{"formula": "Ag₂Ba₂F₂SSe", "sg": "#99", "xc": "r2SCAN", "computed energy band gap [eV]": 1.81}
{"formula": "Pb₂Se₅", "sg": "#1", "xc": "HSE06", "computed energy band gap [eV]": 0.71}
{"formula": "ZrMo₂O₈ (zirconium molybdate)", "sg": "#15", "xc": "B1WC", "computed energy band gap [eV]": 4.28}
{"formula": "Be2Si3C4", "sg": "P-4m2", "xc": "r2SCAN", "computed energy band gap [eV]": 1.13}
{"formula": "GeSi₃", "sg": "#160", "xc": "PBE0", "computed energy band gap [eV]": 1.73}
{"formula": "CaCrNiP₂", "sg": "#119", "xc": "r2SCAN", "computed energy band gap [eV]": 0.00}
{"formula": "BaI₆Pt", "sg": "#15", "xc": "HSE06", "computed energy band gap [eV]": 1.59}
{"formula": "Cd₂₄Hg₇MoTe₃₂", "sg": "#111", "xc": "r²SCAN+rVV10", "computed energy band gap [eV]": 0.13}
{"formula": "Cu₂HgSSe₃Si", "sg": "#8", "xc": "GW (G0W0 from PBEsol)", "computed energy band gap [eV]": 0.40}
{"formula": "B2O3", "sg": "Cc", "expt.": "B2O3 (α, hexagonal, P3121): band gap = 9.0 eV", "xc": "DD-RSH-CAM", "computed energy band gap [eV]": 10.98}
{"formula": "Sc4Zr3O12", "sg": "R3", "xc": "HSE06", "computed energy band gap [eV]": 5.64}
{"formula": "BeHgCdS3", "sg": "Imm2", "case": "on the lattice of BeHgZnS3", "xc": "HSE06", "computed energy band gap [eV]": 2.17}
{"formula": "cubic Na3PSe4", "sg": "I-43m", "xc": "LDA", "computed energy band gap [eV]": 0.82}
{"formula": "HgMg₃Te₄", "sg": "#215", "xc": "DD-RSH-CAM with spin-orbit coupling", "computed energy band gap [eV]": 2.23}
{"formula": "Co₃CuF₁₂Rb₂", "sg": "#2", "xc": "HSE06", "computed energy band gap [eV]": 1.54}
{"formula": "Cs₃S₄Ta", "sg": "#62", "xc": "GW (G0W0 from r²SCAN)", "computed energy band gap [eV]": 4.88}
{"formula": "F₆In₂Ti", "sg": "#164", "xc": "HSE06", "computed energy band gap [eV]": 3.61}
{"formula": "Ag3PO4", "sg": "P-3m1", "xc": "HSE06", "computed energy band gap [eV]": 1.41}
{"formula": "C19H14N2O3", "sg": "P-1", "xc": "HSE06", "computed energy band gap [eV]": 3.71}
{"formula": "Cu₂CdSnSe₄ (copper cadmium tin selenide)", "sg": "#39", "expt.": "Cu2CdSnSe4 (I-42m): band gap = 0.98 eV", "xc": "HSE06", "computed energy band gap [eV]": 0.00}
{"formula": "BeCd2ZnTe4", "sg": "R3m", "case": "+3% biaxial strain in the (0001) plane", "xc": "HSE06", "computed energy band gap [eV]": 1.85}
{"formula": "F₅HgK₂", "sg": "#15", "xc": "HSE06", "computed energy band gap [eV]": 1.55}
{"formula": "BiS₆Y₃", "sg": "#11", "xc": "HSE06", "computed energy band gap [eV]": 2.65}
{"formula": "Cl₈Cs₃K₃Mn", "sg": "#166", "xc": "HSE06", "computed energy band gap [eV]": 4.85}
{"formula": "CsNaNiH6", "sg": "P312", "xc": "HSE06", "computed energy band gap [eV]": 4.72}
{"formula": "CuF₈Tl₂", "sg": "#12", "xc": "r²SCAN+U", "computed energy band gap [eV]": 1.35}
{"formula": "AlPt₆Y₂", "sg": "#12", "xc": "HSE06", "computed energy band gap [eV]": 0.00}
{"formula": "AgO₅RhSr₂", "sg": "#63", "xc": "HSE06", "computed energy band gap [eV]": 0.00}
{"formula": "211 MAX phase AlCHf₂", "xc": "HSE06", "computed energy band gap [eV]": 0.00}
{"formula": "Ba₂O₄Y", "sg": "#139", "xc": "r2SCAN", "computed energy band gap [eV]": 0.00}
{"formula": "Cd₂Hg₂Se₅Zn", "sg": "#5", "xc": "HSE06", "computed energy band gap [eV]": 0.90}
{"formula": "ClIS", "sg": "#1", "xc": "rVV10", "remark": "doubtful: it relaxed to a cell whose proportions differ from the given one's by over 8%", "computed energy band gap [eV]": 0.88}